At the r2SCAN meta-GGA level, HfTiN (hafnium titanium nitride) (P4/nmm, no. 129) (constrained to the HfCrN lattice) shows a D(E) averaged from about 0.2 eV below to about 0.2 eV above E_F of 0.688 states/eV per atom, a C11 of 480.0 GPa, a C12 of 343.1 GPa, a C13 of 190.6 GPa and a C44 of 158.6 GPa.
According to r2SCAN+rVV10, Ag3TeS4 (Pmn2_1, no. 31) has an Ag-4d N(E_F) per eV per Ag atom of 0.18, a Te-5s N(E_F) per eV per Te atom of 0.19, a Te-5p N(E_F) per eV per Te atom of 0.096 and a S-3p N(E_F) per eV per S atom of 0.48.
At the r2SCAN meta-GGA level, FeNiSi4 (iron nickel silicide) (P4/mmm, no. 123) shows a bulk modulus K of 187 GPa.
At the SevenNet-l3i5 (machine-learned potential) level, Ir2Te (iridium telluride) (P6_3/mmc, no. 194) shows a bulk modulus K of 209 GPa.
According to r2SCAN meta-GGA, the Mn-Fe-Pd compound MnFe6Pd (Pmm2, no. 25) has a V/N of 12.6 Å³ per atom.
At the r2SCAN meta-GGA level, U3N5 (P21/c) (remark: without spin-orbit coupling) shows a calculated bandgap of 0.13 eV.
At the r2SCAN meta-GGA level, manganese distannide (I4/mcm, no. 140) ((110) in-plane biaxial strain of +2.4%) shows a perpendicular strain ε_⊥ along the (110) normal of -1.528 %.
At the r2SCAN+rVV10 level, K2Tl2SnBr6 (potassium thallium tin bromide) (C2/m, no. 12) shows a ΔE_hull of 42 meV/atom, a crystal binding energy relative to isolated atoms of 2.98 eV/atom, a density of 4.46 g/cm3 and a SOC-corrected formation energy of -1.227 eV/atom.
At the r2SCAN meta-GGA level, the Sr-Cu compound SrCu2 (C2/m, no. 12) shows an interband imaginary permittivity ε″ at 0.5 eV of 49, an interband imaginary permittivity ε″ at 0.75 eV of 42, an interband imaginary permittivity ε″ at 1 eV of 32, an interband imaginary permittivity ε″ at 1.25 eV of 23, an interband imaginary permittivity ε″ at 1.5 eV of 16 and an interband imaginary permittivity ε″ at 2 eV of 10.
According to rMS-RPBEl, La2Pd4Al3Si (lanthanum palladium aluminum silicide) (P-4m2, no. 115) ((100) in-plane biaxial strain of +0.8%) has a V/N of 19.5 Å³ per atom.
At the r2SCAN+rVV10 level, Ba7B4Se13 (C2/c, no. 15) shows a conduction-band effective mass normal to the (001) plane of 1.6 m₀, an electron m* (∥ b) of 4.2 m₀ and an electron effective mass m_e* along the a direction of 4.4 m₀.
According to r2SCAN with HSE06 band edges, the H interstitial (H_i) in Ba2TiSi2O8 (P4bm, no. 100) (at the chemical potential limit most favorable to the defect) has a formation energy at the VBM for charge state +1 of -2.38 eV, a formation energy at the VBM for charge state 0 of 1.96 eV and a formation energy at the VBM for charge state -1 of 6.08 eV.
According to r2SCAN meta-GGA, CuTe on Ge(001) has an areal energy density of the interface of 0.19 J m-2.
According to HSE06 with spin-orbit coupling where it matters, over all directions, alpha-manganese molybdate (carriers: electrons) (remark: without spin-orbit coupling) has an average electron effective mass of 4.56 m₀.
At the r2SCAN+rVV10 level, a Zr(10-10)/YSF(0001) junction (remark: this method failed a lab check: work of separation) shows an ideal work of separation of 1.39 J m-2.
According to MACE-MPA-0 (machine-learned potential), NaTmS2 (sodium thulium sulfide) (R-3m, no. 166) has a V/N of 22.5 Å³ per atom. Measurements on it find a volume of 21.88 Å³/atom (293 K, diffraction).